Calculated properties

crystal & symmetry & case & functional & remark & result & experiment \\
\hline
amorphous Sb24Ge10Se66 & - & - & r2SCAN+rVV10 & a learned potential made the glass & mass density 4.830 g cm⁻³; Young modulus 18.276 GPa; ⟨CN⟩ 2.543; average bond length 2.540 Å; energy of formation -0.171 eV atom⁻¹ & - \\
interface of SrHfO$_{3}$ with Ba$_{0.5}$Pb$_{0.5}$SnO$_{3}$, (001) orientation, at the in-plane lattice constant of La$_{0.5}$Bi$_{0.5}$Al$_{0.25}$In$_{0.75}$O$_{3}$ & - & - & a dielectric-dependent hybrid + spin-orbit coupling & - & ΔE$_{v}$ (SrHfO$_{3}$ relative to Ba$_{0.5}$Pb$_{0.5}$SnO$_{3}$) -0.495 eV; calculated bandgap of SrHfO$_{3}$ 6.360 eV; calculated bandgap of Ba$_{0.5}$Pb$_{0.5}$SnO$_{3}$ 3.129 eV & - \\
B4PAsSb2 & I-42m & -1.5% biaxial strain in the (001) plane & HSE12 & - & calculated band-gap energy 1.39 eV & - \\
K2CoH5 & P4/mmm & - & r2SCAN shifted to the HSE06 gap & - & absorption threshold for vertical transitions at α = 1 μm⁻¹ 4.34 eV; calculated blueshift of the absorption onset from the bandgap 1.08 eV; absorption threshold for vertical transitions at α = 10 μm⁻¹ 5.59 eV; direct absorption coefficient at 589 nm 0.00 per μm; ideal PCE at 0.5 μm absorber thickness (direct transitions only) 0.5 % & - \\
Sn2TeS2 & C2/m & - & HSE06 & - & calculated band-gap energy 0.00 eV & - \\
C$_{12}$H$_{10}$Br$_{2}$N$_{2}$ & P2$_{1}$/c & - & r2SCAN+rVV10 & - & closest C–H contact distance 1.08 Å; closest C–N contact distance 1.33 Å; closest C–Br contact distance 1.99 Å & - \\
Cs$_{2}$AgTaTe$_{4}$ & Fddd & (013) facet & r2SCAN+rVV10 & - & specific surface energy 0.24 J m-2 & - \\
Rb$_{2}$KNpO$_{5}$ & Immm & - & r2SCAN + spin-orbit coupling & - & SOC-induced valence-band spin splitting 0.00 meV; valence-band spin-splitting strength α$_{v}$ 0.00 eV Å; conduction band spin-splitting energy 0.00 meV; coefficient α of the linear-in-k spin splitting in the conduction band 0.00 eV Å & - \\
kieserite-type MgSeO$_{4}$·H$_{2}$O & - & - & r²SCAN & - & second-order elastic constant C$_{11}$ 118 GPa; second-order elastic constant C$_{12}$ 51.0 GPa; second-order elastic constant C$_{13}$ 26.8 GPa; second-order elastic constant C$_{22}$ 85.0 GPa; second-order elastic constant C$_{23}$ 25.5 GPa; second-order elastic constant C$_{33}$ 79.4 GPa & - \\
Ca$_{5}$As$_{4}$ & Cmce & - & r2SCAN + spin-orbit coupling & The undoped crystal's own electrons and holes change the coefficient by 10 μV/K or more up to 10¹⁹ per cm³ at 600 K and up to 10²⁰ at 900 K, and the second set's often at heavier doping and lower temperature too. Those values, of which some even have their sign reversed, hang on the gap, and on giving electrons and holes the same relaxation time. r2SCAN usually makes a gap too narrow. HSE06 gives these bands a gap of 0.80 eV & S$_{a}$ (undoped, 300 K) 491 μV/K; S$_{a}$ (undoped, 600 K) 310 μV/K; S$_{a}$ (undoped, 900 K) 244 μV/K; S$_{b}$ (undoped, 300 K) -78 μV/K; S$_{b}$ (undoped, 600 K) -106 μV/K; S$_{b}$ (undoped, 900 K) -120 μV/K & - \\
Y$_{5}$Ir$_{2}$Si & I4/mcm & - & r²SCAN & - & ΔE$_{f}$ -0.75 eV atom⁻¹ & - \\
Zr$_{5}$Ge$_{4}$ & P6$_{3}$/mcm & - & r²SCAN & - & bulk modulus 130 GPa & - \\
CaB$_{2}$C$_{2}$ & I4/mcm & neutral Ca vacancy defect, Ca-rich & r²SCAN & - & unrelaxed defect formation energy 5.88 eV & - \\
Cd3CoCl8 & R-3m & - & r2SCAN+U+rVV10 & - & calculated band-gap energy 3.35 eV & - \\
BaAl$_{2}$SiS$_{6}$ & P1 & - & r²SCAN & signs depend on the cell's orientation & e$_{21}$ 0.13 C m⁻²; e$_{22}$ -0.18 C m⁻²; e$_{23}$ -0.18 C m⁻²; e$_{24}$ -0.09 C m⁻²; e$_{25}$ -0.13 C m⁻²; e$_{26}$ -0.01 C m⁻² & - \\
BeMoF5 & C2/c & - & r2SCAN+U & - & total magnetic moment per atom 0.00 μ_B/atom & - \\
CaTi$_{2}$O$_{4}$ & Cmcm & (110) facet & r²SCAN & - & vacuum work function 2.22 eV & - \\
IrSb3S6 & P21/m & - & r2SCAN+rVV10 & - & energy above the convex hull 60 meV per atom; cohesion energy 3.78 eV atom⁻¹; ρ 5.51 g cm⁻³; formation energy with SOC -0.327 eV atom⁻¹ & - \\
SrZnPF & P4/nmm & O on P's site, in the growth that favours it most & r2SCAN with HSE06 band edges & further charges may be stable & defect formation energy of the +1 charge state for E$_{F}$ at the valence band edge 1.14 eV; defect formation energy of the -1 charge state for E$_{F}$ at the valence band edge 3.74 eV & - \\
V$_{4}$Cr$_{3}$Rh & P4/mmm & - & r²SCAN & - & calculated band-gap energy 0.00 eV & - \\
C$_{6}$H$_{10}$Cl$_{4}$N$_{4}$Pt & P$\bar{1}$ & - & HSE06+D3 & - & cell length a 7.063 Å; lattice parameter b 7.210 Å; unit-cell parameter c 7.284 Å; ρ 2.469 g cm⁻³; mean nearest-neighbour (NN) spacing 1.275 Å; minimum first-shell distance around Cl 2.081 Å & a = 7.022 Å (293 K, powder X-ray diffraction, on the paper's own axes) \\
MoNi$_{2}$Ir & Pnma & - & r²SCAN & - & reflectance at a wavelength of 450 nm 68 %; reflectance at a wavelength of 550 nm 65 %; reflectance at a wavelength of 633 nm 64 %; reflectance at a wavelength of 650 nm 63 % & - \\
MgGa$_{2}$O$_{2}$ & Cm & - & r²SCAN & - & total magnetic moment per atom 0.00 μ_B/atom & - \\
TiCu$_{2}$Ga & Fm$\bar{3}$m & on the lattice of TiCu2Al & HSE06 & - & DOS within ~0.2 eV of E$_{F}$ 0.324 states/eV per atom; mean carrier speed at the Fermi energy 6.604 10⁵ m/s & - \\